First-principles data

Within r2SCAN, CuV2O6 (#15) is found to have a formation energy of -2.12 eV/atom. sigma-phase Ta2Al (biaxially strained by +2.4% in the (001) plane) was studied in r2SCAN, where its εzz (z normal to the (001) plane) equals -1.531 %. Within r2SCAN, MnAu6In (#123) is found to have a DOS at EF with SOC of 0.36 per eV per atom. Within HSE06, F replacing O (F_O) in Y2Mo3O12 (#32) (4c site (0.18, 0.37, 0.64)) is found to have a (+/0) donor level above the valence band of 4.07 eV and a (+/0) donor level below the conduction band of 0.96 eV. Within r2SCAN+rVV10, amorphous lanthanum hafnium tantalum oxide (La0.61Hf0.34Ta0.05O1.72) (remark: a learned potential made the glass) is found to have a high-frequency dielectric constant ε∞ of 4.38 and an ε_static of 26.8. Electrons as charge carriers in Sn3TeS8 (#166) was studied in HSE06 + SOC, where its Seebeck coefficient at 300 K and a carrier concentration of 1e+18 cm⁻³ equals -446 μV/K, its Seebeck coefficient at 300 K and a carrier concentration of 1e+19 cm⁻³ equals -253 μV/K, its Seebeck coefficient at 300 K and a carrier concentration of 1e+20 cm⁻³ equals -91 μV/K and its Seebeck coefficient at 300 K and a carrier concentration of 1e+21 cm⁻³ equals -23 μV/K. Within HSE06, LiBa2Fe2N3 (#15) is found to have a calculated band gap of 1.49 eV. Sr2Nb5O9 (#123) was studied in PBEsol, where its formation energy equals -2.64 eV/atom. MgY2HfO6 (#148) was studied in HSE06, where its average volume per atom equals 12.5 Å3/atom. Within r2SCAN, Nb3Sb2S6 (P63/mcm) is found to have a ⟨V_Bader⟩(Nb) of 12.9 Å3, a ⟨V_Bader⟩(Sb) of 34.6 Å3 and a ⟨V_Bader⟩(S) of 22.8 Å3. MgZrPdAg (#216) was studied in r2SCAN, where its Zr 4d partial density of states at the Fermi level per eV per Zr atom equals 1.78, its Pd 4d partial density of states at the Fermi level per eV per Pd atom equals 0.26 and its Ag 4d partial density of states at the Fermi level per eV per Ag atom equals 0.11. A neutral Co vacancy (V_Co) in BaCo(PO4)2 (#12) (Co-rich conditions) was studied in r2SCAN+U, where its defect formation energy equals 8.25 eV. Measurements on CdO (Fm-3m) find a volume of 12.94 Å³/atom (diffraction). rock-salt CdO was studied in MS2, where its average volume per atom equals 12.9 Å3/atom. Within r2SCAN, MnCoNiGe (#216) (remark: metallic, and in good metals electrons carry most of the heat) is found to have a B/G of 2.09, a P-wave velocity VP of 5.85 km s⁻¹, a transverse elastic wave velocity vt of 3.16 km s⁻¹, a mean sound speed of 3.53 km s⁻¹, a Debye temp. of 458 K and a minimum lattice thermal conductivity κ_min of 1.3 W m-1 K-1. Within HSE06 + SOC, the Ga0.875Al0.125N/Ga0.9375Al0.0625N interface, strained to GaN (10−10) (remark: this method failed a lab check: barrier for holes) is found to have a ΔEv (Ga0.875Al0.125N relative to Ga0.9375Al0.0625N) of -0.0314 eV. Within HSE06, InAsS4 (#82) is found to have a smallest HSE06 direct gap between the first and second conduction bands near the band edge (up to 5 eV) of 1.20 eV.